Simulation summary

crystal & symmetry & case & theory & remark & result & measured \\
\hline
Ru3Y2Ge & R-3m & - & DFT (r2SCAN) & - & width of the energy range where the principal components of Re ε differ in sign 0.00 eV; mean interband ε″ (800–2500 nm) 58 & - \\
GeSe2 & Fdd2 & - & DFT-PBEsol & - & average volume per atom 28.9 Å^3/atom & - \\
Sn3Cu2Au & R-3c & neutral Cu vacancy defect (VCu), 24-atom cell & HISS & - & DOS near EF (about ±0.4 eV) 0.291 states/eV per atom & - \\
GaInBa2S5 & Cmc2_1 & - & r2SCAN+rVV10 and r2SCAN & - & strongest IR peak position 194 cm⁻¹; IR intensity of the most intense mode 492 km/mol; summed IR intensity ΣI_IR 3324 km/mol; highest polar longitudinal optical phonon frequency 393 cm⁻¹ & - \\
Sn3Ca2Sr5N2 & Cmmm & - & DFT (r2SCAN) & - & ħω_p 1.63 eV; root-mean-square Fermi velocity 3.84 ×10⁵ m/s; resistivity–mean free path product (ρλ) 79.8 ×10⁻¹⁶ Ω m²; lowest free-carrier plasma energy 0.57 eV; ωp,max 2.26 eV; ρλ product along the best axis 42.6 ×10⁻¹⁶ Ω m² & - \\
RhMn4V5 & P4/mmm & - & DFT (r2SCAN) & - & bulk modulus K 109 GPa & - \\
ThK2SeS2 & C2/m & S vacancy defect (VS) & r2SCAN+rVV10 with HSE06 band edges & further charges may be stable & emission linewidth at 300 K for hole capture by the +1 charge state 0.48 eV & - \\
CdGd3O & R-3m & - & DFT-PBEsol & - & average volume per atom 21.7 Å^3/atom & - \\
C14 HfFe2 & P63/mmc & - & DFT (r2SCAN) & - & G-modulus 92 GPa; modulus of elasticity in tension 229 GPa & - \\
Sn5BF13 & P2_1/c & Be atom occupying a B lattice site (BeB) & hybrid DFT (HSE06) & - & E(1+/1-) - E_VBM 1.68 eV; E_CBM - E(1+/1-) 3.24 eV & - \\
tetragonal BaCu2O2(100) covered by cubic ZrRh3(111) & - & - & r2SCAN+rVV10 & - & minimum distance across the interface d_min 2.14 angstrom; interface dipole Δ 2.12 eV & - \\
VGeO4 & I-4 & - & DFT (r2SCAN) & - & elastic modulus C44 8.59 GPa; maximum site-projected spin moment 0.798 Bohr magnetons; Hill-averaged Poisson ratio 0.237; aggregate compressional wave velocity VP 3.425 km/s; transverse elastic wave velocity in the polycrystal 2.010 km/s; Debye characteristic temperature from elastic data 254.1 K & - \\
tetragonal V5Si3 & - & - & DFT (r2SCAN) & - & ħω_p 3.11 eV; root-mean-square Fermi velocity 3.03 ×10⁵ m/s; resistivity–mean free path product (ρλ) 16.0 ×10⁻¹⁶ Ω m²; lowest free-carrier plasma energy 2.99 eV; ωp,max 3.17 eV; ρλ product along the best axis 15.6 ×10⁻¹⁶ Ω m² & plasma energy = 2.9 eV (Drude fit to optical constants) \\
Mo2Sc3LuN6 & C222 & - & DFT (r2SCAN) & - & largest altermagnetic band splitting 0.30 eV; avg. altermagnetic splitting ΔE_avg 0.038 eV; energy gain of the most stable altermagnetic configuration over the lowest non-altermagnetic one 28.2 meV per magnetic atom & - \\
wurtzite ZnO & P6_3mc & complex formed by a Cl atom occupying an O lattice site and an Ag atom occupying a Zn lattice site (ClO–AgZn) & PBE0 & - & E(1+/0) - E_VBM 1.10 eV & - \\
amorphous Si0.7B0.25Zr0.05O1.88 & - & - & r2SCAN+rVV10 & a learned potential made the glass; this method failed its lab check; its conductivities tend to be low & κAF at 100 K 0.406 W/m-K; κAF at 150 K 0.550 W/m-K; κAF at 200 K 0.652 W/m-K; κAF at 250 K 0.726 W/m-K; κAF at 400 K 0.863 W/m-K; κAF at 500 K 0.916 W/m-K & - \\
delafossite GaCuO2 & R-3m & at 7.5 GPa & DFT-PBEsol & - & static dielectric constant 10.3 & - \\
Zr3Fe8Ir & R3m & - & DFT (r2SCAN) & - & saturation magnetization 1.21 T; spin polarization at the Fermi level -31 % & - \\
Au2Y3Si3 & Cmcm & - & DFT (r2SCAN) & - & mean Y Bader volume 16.0 Å3; mean Au Bader volume 25.0 Å3; mean Si Bader volume 21.2 Å3 & - \\
cubic FeSrO3 & - & - & PBEsol+DMFT & - & max. long-lived d moment (PM state) 3.704 Bohr magnetons; maximum instantaneous local moment of a d shell 3.871 Bohr magnetons & - \\
α-GaN & - & complex formed by a C atom occupying a Ga lattice site and an As atom occupying a N lattice site (CGa–AsN) & hybrid DFT (HSE06) & As_N–C_Ga(+1) can rearrange into a lower defect; As_N–C_Ga can rearrange into a lower defect & metastable E(2+/1+) - E_VBM 0.03 eV; metastable E_CBM - E(2+/1+) 3.16 eV & - \\
Fe2La2O5S2 & C2/m & - & hybrid DFT (HSE06) & - & theoretical E_gap 2.93 eV & - \\
Co6TiZr2Sc3 & Cmmm & +2.4% biaxial strain in the (001) plane, other dimensions held & DFT-PBEsol & - & net spin moment 0.25 μ_B/atom & - \\
C8H12Cl2N2O2 & P-1 & - & r2SCAN+rVV10 & - & nearest-neighbour C–H distance 1.08 angstrom; nearest-neighbour C–O distance 1.23 angstrom; nearest-neighbour C–N distance 1.35 angstrom; nearest-neighbour C–Cl distance 1.80 angstrom & - \\
C24H30F8N2O6 & P-1 & - & r2SCAN+rVV10 & - & CBM effective mass 4.80 mₑ & - \\
C14H9IN4O2 & P-1 & - & r2SCAN+rVV10 & - & energy above the convex hull 403 meV/atom; cohesive energy Ec 5.12 eV per atom; theoretical density 2.05 g/cm^3; ΔHf (incl. SOC) 0.053 eV per atom & - \\
Fe4ZnCuO8 & R3m & - & r2SCAN+U & - & enthalpy of formation -1.54 eV per atom & - \\
PbNaBrF2 & P4mm & - & DFT (r2SCAN) & - & effective hole mass parallel to the ab plane 1.4 mₑ & - \\
LiH3As2O7 & C2/m & - & r2SCAN + SOC & - & hole-band spin splitting 0.00 meV; VB spin-splitting coefficient α 0.00 eV Å; SOC-induced conduction-band spin splitting 0.00 meV; conduction band spin splitting parameter αc 0.00 eV Å & - \\
cubic GaN(110) covered by hexagonal WS2(0001), coincidence cell 3 & - & - & r2SCAN+rVV10 & - & interface separation energy 0.371 J m⁻²; minimum distance across the interface d_min 3.02 angstrom; interface dipole Δ -0.166 eV & - \\
ZnHg2Cd2S5 & Cm & - & Stillinger-Weber (force field) & - & bulk modulus K 66 GPa & - \\
Fe2PdPt8 & C2/m & - & DFT (r2SCAN) & - & average volume per atom 14.8 Å^3/atom & - \\